Calculated properties

We ran DFT-r2SCAN on CsCuPu2S4 (Cmcm) and found that its calculated minimum direct energy gap is 0.11 eV and its calculated electronic band gap E<sub>g</sub> with SOC included is 0.00 eV.
We ran DFT-HSE06 on YOF (No. 14) and found that its calculated minimum direct energy gap is 6.79 eV. In the lab, YOF (R-3m) shows a band gap of 7.2 eV (powder).